Computed values

BaAgSb (P63/mmc), Sb vacancy, in the growth that favours it most by r²SCAN+rVV10 with HSE06 band edges → ΔH$_{f}$ (E$_{F}$ = E$_{VBM}$ + E$_{g}$/2) 1.63 eV
Ca$_{2}$TiPt$_{4}$Ga$_{3}$ (P$\bar{4}$m2) by r²SCAN → plasma energy ħω_p 2.25 eV, rms Fermi velocity ⟨v_F²⟩^(1/2) 2.95 ×10⁵ m/s, λ × ρ$_{0}$ 31.6 ×10⁻¹⁶ Ω m², minimum plasma frequency 1.37 eV, max. plasma freq. 2.58 eV, ρλ product along the best axis 24.6 ×10⁻¹⁶ Ω m²
Au(111) on Mo2N(101) (anti-anatase structure) by r²SCAN+rVV10 → ideal work of separation (W$_{sep}$) 2.54 J/m2, interfacial work of adhesion (bounded above by 2γ of the metal) 2.45 J/m2, contact angle 0 °, vertical distance across the interface 1.96 Å
TaV$_{6}$Al (Amm2) by r²SCAN → plasma energy ħω_p 2.89 eV, rms Fermi velocity ⟨v_F²⟩^(1/2) 2.09 ×10⁵ m/s, λ × ρ$_{0}$ 14.1 ×10⁻¹⁶ Ω m², minimum plasma frequency 2.34 eV, max. plasma freq. 3.57 eV, ρλ product along the best axis 10.2 ×10⁻¹⁶ Ω m²
Na$_{2}$YSbSe$_{4}$ (P2/m) by r²SCAN → Se-site bond length averaged over the 6 nearest neighbours 2.955 Å
HfCuGe (I4/mmm), electrons by HSE06 + SOC → absolute Seebeck coefficient S(T = 300 K) at doping level N = 1e+18 cm⁻³ -2 uV/K, absolute Seebeck coefficient S(T = 300 K) at doping level N = 1e+19 cm⁻³ -2 uV/K, absolute Seebeck coefficient S(T = 300 K) at doping level N = 1e+20 cm⁻³ -2 uV/K, absolute Seebeck coefficient S(T = 300 K) at doping level N = 1e+21 cm⁻³ -1 uV/K
Li$_{2}$Tl$_{2}$NiF$_{6}$ (R$\bar{3}$m) by r²SCAN+U shifted to the HSE06 gap → index of refraction at 589 nm for light polarized perpendicular to the c-axis 1.75, refractive index at 589 nm for light polarized along c 1.78
monolayer Bi$_{2}$Te$_{3}$ stacked on monolayer SnS$_{2}$ by r²SCAN+rVV10 → adhesion energy 13.15 meV/Å², d$_{interlayer}$ 3.417 Å
HfCoRu$_{2}$C (P4/mmm) by r²SCAN → magnitude of m$_{s}$(Co) with SOC 1.08 Bohr magnetons, magnitude of m$_{s}$(Ru) with SOC 0.15 Bohr magnetons, spin contribution to the total magnetic moment with SOC 1.19 μB per formula unit
CaNiIn (Pnma) by r²SCAN → interband contribution to ε$_{2}$ at 3 eV 8.4, interband contribution to ε$_{2}$ at 5 eV 3.8
YPSe$_{3}$S (P$\bar{1}$) by r²SCAN+rVV10 → Y RMS displacement per axis at 298 K 0.123 Å, P RMS displacement per axis at 298 K 0.114 Å, Se RMS displacement per axis at 298 K 0.130 Å, S RMS displacement per axis at 298 K 0.124 Å
Cu3Zn5 (Cmmm) by r²SCAN → CIE L* 76, a* (CIELAB colour) -5, CIELAB b* -9, CIELAB chroma 10
half-Heusler niobium iron antimonide, 600 K by r²SCAN → phonon frequency below which 50% of the heat is carried for a grain size of 100 nm 123 cm⁻¹, phonon frequency below which 90% of the heat is carried for a grain size of 100 nm 212 cm⁻¹
ZrNi$_{2}$Cu (P4/mmm), constrained to the TiNi$_{2}$Cu lattice by GGA-PBEsol → computed VBM–CBM gap 0.00 eV
cubic perovskite cesium magnesium chloride by GGA-PBEsol → computed VBM–CBM gap 4.12 eV [observed: CsMgCl3 (P63/mmc): band gap 8.5 eV]
ScPtZn$_{3}$ (Pm$\bar{3}$m) by r²SCAN → plasma energy ħω_p 3.12 eV, rms Fermi velocity ⟨v_F²⟩^(1/2) 3.56 ×10⁵ m/s, λ × ρ$_{0}$ 20.4 ×10⁻¹⁶ Ω m²
Sc3ZrCu2 (P4/mmm) by r²SCAN → volume 19.2 Å^3/atom
V$_{5}$Fe$_{6}$Zn (Immm) by r²SCAN → minimum vanadium–iron bond distance d$_{min}$ 2.50 Å, minimum iron–zinc bond distance d$_{min}$ 2.58 Å
HfTiNb$_{3}$ (Cmcm) by r²SCAN → Hf 5d electron count per atom (filled states) 3.0, centre of gravity of the occupied Hf 5d states with respect to the Fermi energy -1.63 eV, Ti 3d electron count per atom (filled states) 2.8, centre of gravity of the occupied Ti 3d states with respect to the Fermi energy -1.21 eV, Nb 4d electron count per atom (filled states) 4.3, centre of gravity of the occupied Nb 4d states with respect to the Fermi energy -1.56 eV
rhombohedral perovskite potassium niobate, (11$\bar{2}$0)-plane biaxial strain: -2% by AM05 → volume 12.9 Å^3/atom [observed: unstrained KNbO3 (P4mm): volume 12.98 Å³/atom (diffraction)]
titanium disulfide (TiS$_{2}$) (P6$_{3}$/mmc) by r²SCAN+rVV10 shifted to the HSE06 gap → computed optical absorption onset relative to E$_{g}$ 0.56 eV, E$_{onset}$ (direct absorption, α = 10/μm) 1.23 eV, α at 589 nm (direct transitions only) 23 per μm, η$_{max}$ of an ideal 0.5 μm thick solar cell (direct transitions only) 12.1 %
B2 ScPd by r²SCAN → temperature coefficient of resistivity at 300 K 0.35 % per K, ρ(77 K) 2.2 μΩ-cm, resistivity of a 8 nm nanowire along the most favorable of the three axes at 300 K 16 μΩ-cm, electronic mean free path λ at T = 300 K weighted by contribution to the current 7.7 nm, Drude lifetime τ$_{D}$ at T = 300 K 9.9 fs, electronic thermal conductivity from the Wiedemann–Franz law at 300 K 68 W m⁻¹ K⁻¹
WTeSe (P6$_{3}$/mmc), randomly mixed alloy by r²SCAN+rVV10 → energy of mixing 19.0 meV/atom, interaction parameter Ω 0.114 eV per shared site, crystallographic density D$_{x}$ 9.23 g/cc, excess volume relative to Vegard's law 1.4 %
β-Mo$_{2}$N (001) with a β-Mn-type Mo$_{3}$Al$_{2}$C (100) overlayer by r²SCAN+rVV10 → separation work 4.53 J/m2, shortest distance across the interface 2.01 Å, contact potential V$_{c}$ 0.49 eV
Cs$_{2}$Pa$_{3}$OsO$_{12}$ (R$\bar{3}$m), 189Os nuclear gamma resonance (NGR) spectrum by r²SCAN → isomer shift δ at the Os site referred to the iridium-189 source -1.91 mm/s
SrAuSn (Pnma) by r²SCAN → formation enthalpy -0.81 eV/atom
Ca$_{2}$MgRh$_{4}$P$_{3}$ (P$\bar{4}$m2) by r²SCAN → bare conduction-electron plasma energy E$_{p}$ 3.46 eV, smallest eigenvalue of the unscreened plasma frequency tensor 3.27 eV, lowest bulk plasmon energy 18.12 eV, −ε$_{1}$/ε$_{2}$ at 633 nm 0.07, solar absorptivity of the opaque material 44 %, light transmittance τ$_{v}$ of a 10 nm layer 27 %
NbRuO$_{4}$ (Cmmm) by PBEsol+SOC → density of electronic states g(E) within roughly 0.2 eV on either side of the Fermi level 0.677 states/eV per atom
LaScIrO6 (P-31c) by r²SCAN + SOC → magneto-crystalline anisotropy energy density K$_{MCA}$ 2.30 MJ/m³, MAE 1.8 meV per magnetic atom
Co$_{8}$Pt$_{3}$ (C2/m), (100) slab, 3.9 Å thin film by r²SCAN+rVV10 → work function 4.73 eV
Cs$_{2}$NaLuAt$_{6}$ (Fm$\bar{3}$m) by r²SCAN+rVV10 shifted to the HSE06 gap → refractive index n (λ → ∞) 2.05, high-frequency dielectric constant ε$_{∞}$ 4.21, refractive index at 589 nm 2.16, Abbe number V$_{d}$ 13, E$_{onset}$ (direct absorption, α = 1/μm) 3.73 eV, computed optical absorption onset relative to E$_{g}$ 0.30 eV
amorphous Ga48In28Sn24 oxide by r²SCAN+rVV10 (remark: a learned potential made the glass) → glass-limit thermal conductivity at 300 K from Cahill's formula 0.98 W m⁻¹ K⁻¹, high-temperature limit of the Cahill-Pohl minimum thermal conductivity 1.1 W m⁻¹ K⁻¹, longitudinal elastic wave speed 5.29 km/s, transverse sound velocity 2.67 km/s